{"formula": "NpCuPb2O8", "sg": "C2/m", "xc": "DFT (r2SCAN)", "electron mass (along b) [m_e]": 0.51, "electron mass (at 7° from c) [m_e]": 0.75, "electron mass (at 7° from the normal to the bc plane) [m_e]": 6.3}
{"formula": "NiZr5", "sg": "Cm", "xc": "DFT (r2SCAN)", "field gradient Vzz (Ni) [×10²¹ V/m²]": 4.08, "field gradient's asymmetry (Ni)": 0.71, "quadrupole coupling size (Ni) [MHz]": 16.0, "highest NQR line (Ni) [MHz]": 8.64}
{"formula": "BaZnBO3F", "sg": "P-6", "case": "+3% biaxial strain in the (11-20) plane", "xc": "DFT-PBEsol", "volume [Å³ per atom]": 13.9, "experimental value": "unstrained BaZnBO3F (P-6): volume 13.59 Å³/atom (diffraction)"}
{"formula": "HgZn3Te4", "sg": "Pmn21", "xc": "r2SCAN and r2SCAN+rVV10", "remark": "signs depend on the cell's orientation", "ions' part of the Pockels coefficient (r33) [pm/V]": -1.27, "ions' part of the Pockels coefficient (r13) [pm/V]": 1.06, "ions' part of the Pockels coefficient (r23) [pm/V]": 0.86, "ions' part of the Pockels coefficient (r51) [pm/V]": 0.73, "ions' part of the Pockels coefficient (r42) [pm/V]": 0.68}
{"formula": "Ti4ZnAlO2", "sg": "P-6m2", "xc": "DFT (r2SCAN)", "interband ε2 (0.5 eV)": 52, "interband ε2 (0.75 eV)": 39, "interband ε2 (1 eV)": 46, "interband ε2 (1.25 eV)": 32, "interband ε2 (1.5 eV)": 27, "interband ε2 (2 eV)": 22}
{"formula": "CuV", "sg": "P2_1/m", "xc": "DFT (r2SCAN)", "nearest neighbours (Cu–Cu) [Å]": 2.53, "nearest neighbours (V–V) [Å]": 2.53}
{"formula": "IrCaB", "sg": "P-6m2", "xc": "DFT (LDA)", "lowest optical phonon at the zone centre (negative if imaginary) [cm⁻¹]": 139.3}
{"formula": "tetragonal BaTiO3(210)/hexagonal BeO(10-10)", "xc": "r2SCAN+rVV10 with HSE06 band edges", "valence offset (film less substrate) [eV]": 1.46, "conduction offset (film less substrate) [eV]": -4.85}
{"formula": "MnAgF4", "sg": "P2_1/c", "xc": "r2SCAN+U", "rms displacement at 298 K (Ag, a) [Å]": 0.184, "rms displacement at 298 K (Ag, b) [Å]": 0.172, "rms displacement at 298 K (Ag, c) [Å]": 0.153, "rms displacement at 298 K (Mn, a) [Å]": 0.103, "rms displacement at 298 K (Mn, b) [Å]": 0.089, "rms displacement at 298 K (Mn, c) [Å]": 0.094}
{"formula": "Ga3Ir2Sc2Ge", "sg": "Cm", "xc": "DFT (r2SCAN)", "resistivity times mean free path along worst axis [×10⁻¹⁶ Ω m²]": 19.4}
{"formula": "monoclinic Ga2O3", "case": "indium–carbon complex (In_Ga–C_O)", "xc": "DFT (r2SCAN)", "binding energy (positive if they attract) (C_O(+3) + In_Ga(0) → C_O–In_Ga(+3)) [eV]": -0.09, "binding energy (positive if they attract) (C_O(0) + In_Ga(0) → C_O–In_Ga(0)) [eV]": -0.20, "binding energy (positive if they attract) (C_O(-1) + In_Ga(0) → C_O–In_Ga(-1)) [eV]": -0.25, "binding energy (positive if they attract) (C_O(-2) + In_Ga(0) → C_O–In_Ga(-2)) [eV]": -0.06}
{"formula": "Ta3Rh3Pd2", "sg": "Pmmm", "xc": "DFT (r2SCAN)", "nearest neighbours (Ta–Rh) [Å]": 2.70, "nearest neighbours (Rh–Pd) [Å]": 2.76}
{"formula": "CrZrTaO6", "sg": "P42nm", "xc": "r2SCAN+U", "bulk over shear modulus": 2.12, "longitudinal sound speed [km/s]": 7.38, "transverse sound speed [km/s]": 3.97, "mean sound speed [km/s]": 4.44, "Debye temperature [K]": 585, "minimum lattice thermal conductivity [W/(m K)]": 1.7}
{"formula": "ZnTl4Cl6", "sg": "Cc", "xc": "r2SCAN+rVV10", "energy above hull [meV/atom]": 40, "cohesive energy [eV/atom]": 2.98, "density [g/cm³]": 5.78, "formation energy with spin-orbit coupling [eV/atom]": -1.194}
{"formula": "ScTaGe", "sg": "P4/nmm", "xc": "DFT (r2SCAN)", "field gradient Vzz (Sc) [×10²¹ V/m²]": -2.82, "field gradient's asymmetry (Sc)": 0.00, "quadrupole coupling size (Sc) [MHz]": 15.0, "highest NQR line (Sc) [MHz]": 3.22, "field gradient Vzz (Ta) [×10²¹ V/m²]": 7.82, "field gradient's asymmetry (Ta)": 0.00}
{"formula": "AuCu2Sn", "sg": "P3m1", "xc": "PET-OMat-S (machine-learned potential)", "volume [Å³ per atom]": 17.2}
{"formula": "Fr2TbAgBr6", "sg": "Fm-3m", "xc": "r2SCAN+rVV10", "remark": "4f levels left out", "energy above hull [meV/atom]": 0.0, "density [g/cm³]": 5.63, "formation energy with spin-orbit coupling [eV/atom]": -1.799}
{"formula": "CrMn3S8", "sg": "R-3m", "xc": "r2SCAN+rVV10", "quadrupole coupling size (Cr) [MHz]": 6.79, "highest NQR line (Cr) [MHz]": 3.88}
{"formula": "ZnPdCoSc", "sg": "F-43m", "xc": "DFT (r2SCAN)", "computed band gap [eV]": 0.00}
{"formula": "InAgS2", "sg": "R-3m", "case": "S 2p3/2 core level", "xc": "hybrid DFT (HSE06)", "binding energy from the valence band top [eV]": 160.30}
{"formula": "CaGeSeO6", "sg": "P-31c", "xc": "hybrid DFT (HSE06)", "computed least direct gap [eV]": 5.09, "computed band gap with spin-orbit coupling [eV]": 5.00}
{"formula": "ScLiC2O6", "sg": "R-3", "case": "substitutional boron impurity at the carbon site, 1 out of 8", "xc": "hybrid DFT (HSE06)", "computed widest gap near the Fermi level [eV]": 4.630, "computed gap between filled and empty levels [eV]": 1.334, "net spin moment of the cell [μB]": 1, "largest spin moment on one atom [μB]": 0.242}
{"formula": "Ti4BaO9", "sg": "Pmmn", "case": "substitutional potassium impurity at the barium site", "xc": "r2SCAN with HSE06 band edges", "unpaired electrons (charge +2)": 1, "unpaired electrons (charge +1)": 0.00, "unpaired electrons (charge -1)": 0.00}
{"formula": "ilmenite TiCoO3", "xc": "r2SCAN+U", "net magnetic moment [μB per atom]": 0.00}